DFT results

| Crystal | Space group | Theory | Mn²⁺ emission energy [eV] |
|---|---|---|---|
| MgZr(BO3)2 | R-3 | a hybrid's calculation of manganese's light (HSE06 ΔSCF on r2SCAN+U's structure, scaled to measurement) | 1.955 |
| HfMg6S8 | Fm-3m, no. 225 | a hybrid's calculation of manganese's light (HSE06 ΔSCF on r2SCAN+U's structure, scaled to measurement) | 1.848 |
| CdSnBr4 | C2/m | a hybrid's calculation of manganese's light (HSE06 ΔSCF on r2SCAN+U's structure, scaled to measurement) | 1.946 |
| AsBiCaO6Zn | Pnma, no. 62 | a hybrid's calculation of manganese's light (HSE06 ΔSCF on r2SCAN+U's structure, scaled to measurement) | 1.55 |
| Ca2Ga2GeO7 | Cmm2, no. 35 | a hybrid's calculation of manganese's light (HSE06 ΔSCF on r2SCAN+U's structure, scaled to measurement) | 2.105 |
| rock-salt MgS | Fm-3m | a hybrid's calculation of manganese's light (HSE06 ΔSCF on r2SCAN+U's structure, scaled to measurement) | 1.91 |
| FMgO4SiY | C2/c, no. 15 | a hybrid's calculation of manganese's light (HSE06 ΔSCF on r2SCAN+U's structure, scaled to measurement) | 1.76 |
| KCaF3 | Pnma | a hybrid's calculation of manganese's light (HSE06 ΔSCF on r2SCAN+U's structure, scaled to measurement) | 2.22 |
| Ca12GeHf5O24 | P2/m, no. 10 | a hybrid's calculation of manganese's light (HSE06 ΔSCF on r2SCAN+U's structure, scaled to measurement) | 1.57 |